Compound & Space group & System & Method & Remark & Formation energy per atom [eV per atom] & observed \\
\hline
LiYSe2 & P-3m1 & - & SCAN & doubtful: it includes the strain energy of another functional's geometry & -1.91 & - \\
CeWO$_{4}$Cl & Pc & - & DFT (PBE) & - & -2.57 & - \\
K$_{2}$Ta$_{2}$SeS$_{3}$ & P3m1 & - & PET-OMat-S (machine-learned potential) & - & -1.06 & - \\
AgSnAs & R-3m & - & rev-vdW-DF2 & - & 0.06 & - \\
Ca$_{6}$Zn$_{5}$Ga & Cmmm & - & DFT (r2SCAN) & - & -0.28 & - \\
MgIrIn$_{2}$ & Fm$\bar{3}$m & - & DFT (r2SCAN) & - & -0.15 & - \\
Zr$_{2}$Fe$_{3}$Si$_{4}$ & Cmce & - & DFT (r2SCAN) & - & -0.56 & - \\
beryllium monosulfide & P$\bar{3}$m1 & - & r2SCAN+rVV10 & - & -1.10 & BeS (F-43m): formation enthalpy = -233 kJ/mol (298 K, thermochemical tables) \\
anglesite (plumbous sulfate) & - & - & PBE0 & - & -1.49 & formation enthalpy = -920 kJ/mol (orthorhombic) \\
LaFeO4 & I41/amd & - & r2SCAN+U & - & -2.17 & - \\
TaNb$_{2}$Mo$_{3}$ & I4/mmm & ordered, space group I4/mmm, 67% unlike pairs & DFT (r2SCAN) & - & -0.15 & - \\
LaAu & Pnma & - & SCAN & - & -1.06 & - \\
La2AgSi & Fm-3m & - & DFT (r2SCAN) & - & -0.47 & - \\
orthorhombic Ho2CuB8O16 & No. 55 & - & r2SCAN+U & - & -2.84 & - \\
TiTaAl & P63/mmc & - & DFT (PBEsol) & - & -0.31 & - \\
PtSnO & P$\bar{1}$ & - & r2SCAN+rVV10 & - & -1.12 & - \\